Simulation summary

PET-MAD-S 1.6 (machine-learned potential) run on In4P3Bi in Amm2, constrained to the In4As3Bi lattice (remark: without LO-TO splitting) finished: top optical phonon = 279 cm-1
r2SCAN meta-GGA run on HfNiAl in P-62m (remark: has imaginary modes; without LO-TO splitting) finished: top optical phonon = 339 cm-1
r2SCAN meta-GGA run on YB3O6 (yttrium metaborate) in Ibam (remark: has imaginary modes; without LO-TO splitting) finished: top optical phonon = 1419 cm-1
MACE-MPA-0 (machine-learned potential) run on CuAlSe2 (copper aluminum diselenide) in P42/m, biaxial ε∥ = +1.5%, (001) plane (remark: without LO-TO splitting) finished: top optical phonon = 394 cm-1
DFT (PBEsol) run on Ti4W5 in P-3m1 (remark: without LO-TO splitting) finished: top optical phonon = 251 cm-1
DFT-LDA run on CrF6 (chromium hexafluoride) in R-3, under 1 GPa (remark: without LO-TO splitting) finished: top optical phonon = 713 cm-1
PET-MAD-S 1.6 (machine-learned potential) run on AgAlSTe in I212121 (remark: without LO-TO splitting) finished: top optical phonon = 401 cm-1
HSE06 hybrid DFT run on BaBiS3 in Imma (remark: without LO-TO splitting) finished: top optical phonon = 270 cm-1
PET-OMat-S (machine-learned potential) run on V15Ta in Cmmm (remark: without LO-TO splitting) finished: top optical phonon = 262 cm-1
r2SCAN meta-GGA run on YInGe2O7 in C2 (remark: without LO-TO splitting) finished: top optical phonon = 918 cm-1
PET-OMAD-S (machine-learned potential) run on In2Ga2PAs3 in P3m1, +2.4% uniaxial strain along [0001] (remark: without LO-TO splitting) finished: top optical phonon = 303 cm-1
CAM-B3LYP run on α-niobium dioxide in I41/a (remark: without LO-TO splitting) finished: top optical phonon = 874 cm-1
r2SCAN meta-GGA run on Sr2FeO2F2 in I4/mmm, -2.4% uniaxial strain parallel to [110] (remark: without LO-TO splitting) finished: top optical phonon = 521 cm-1
r2SCAN meta-GGA run on Sr4Sn4O11 in Pm (remark: has imaginary modes; without LO-TO splitting) finished: top optical phonon = 743 cm-1
r2SCAN meta-GGA run on BaPb3S4 in Cmmm, -1.6% uniaxial strain along [010] (remark: without LO-TO splitting) finished: top optical phonon = 259 cm-1
DFT (PBEsol) run on Ag3SO4F in P-43m, under 4 GPa (remark: without LO-TO splitting) finished: top optical phonon = 1040 cm-1
r²SCAN+rVV10 run on CaAu2SiTe4 in I222 (remark: without LO-TO splitting) finished: top optical phonon = 353 cm-1
DFT (PBEsol) run on AlSnS2 in R-3m (remark: without LO-TO splitting) finished: top optical phonon = 427 cm-1
PET-OMat-S (machine-learned potential) run on Mg3Y3Cu2Ga in P-62m (remark: without LO-TO splitting) finished: top optical phonon = 258 cm-1
r²SCAN+U run on ZnVO(PO4) in C2/c (remark: without LO-TO splitting) finished: top optical phonon = 1089 cm-1
r2SCAN meta-GGA run on SmMnSbO in P4/nmm (remark: without LO-TO splitting) finished: top optical phonon = 451 cm-1
PET-OMat-S (machine-learned potential) run on ZrRhPdCu in Pmmm (remark: without LO-TO splitting) finished: top optical phonon = 211 cm-1
r²SCAN+rVV10 run on MgIn4SnSe8 in R3m (remark: without LO-TO splitting) finished: top optical phonon = 262 cm-1
HSEsol run on Pd2NiSn in P4/mmm (remark: without LO-TO splitting) finished: top optical phonon = 228 cm-1
r2SCAN meta-GGA run on MgPdRh2O6 in Cmmm (remark: has imaginary modes; without LO-TO splitting) finished: top optical phonon = 756 cm-1
rVV10 run on Al4TeSeS2 in R3m (remark: without LO-TO splitting) finished: top optical phonon = 446 cm-1
MACE-MPA-0+D3(BJ) (machine-learned potential) run on InSbS4 in P2/m, -1% uniaxial strain parallel to [010] (remark: doubtful: it relaxed to a cell whose proportions differ from the given one's by over 8%; without LO-TO splitting) finished: top optical phonon = 307 cm-1
r2SCAN meta-GGA run on SnGe4 in Imma, +2.4% biaxial strain in the (100) plane, other dimensions held (remark: without LO-TO splitting) finished: top optical phonon = 263 cm-1
DFT-LDA run on B1 indium phosphide (remark: without LO-TO splitting) finished: top optical phonon = 176 cm-1; vs experiment: InP (zinc blende (B3), F-43m): highest zone-centre phonon = 306.9 cm⁻¹ (confocal micro-Raman)
r2SCAN meta-GGA run on ZrRuRhGa in F-43m, sheared by +1.12% between the [110] and [001] axes (remark: without LO-TO splitting) finished: top optical phonon = 219 cm-1
HSE12s run on HfFeGa5 in P4/mmm (remark: without LO-TO splitting) finished: top optical phonon = 305 cm-1
HSE06 hybrid DFT run on PdSn2 in Fm-3m (remark: without LO-TO splitting) finished: top optical phonon = 141 cm-1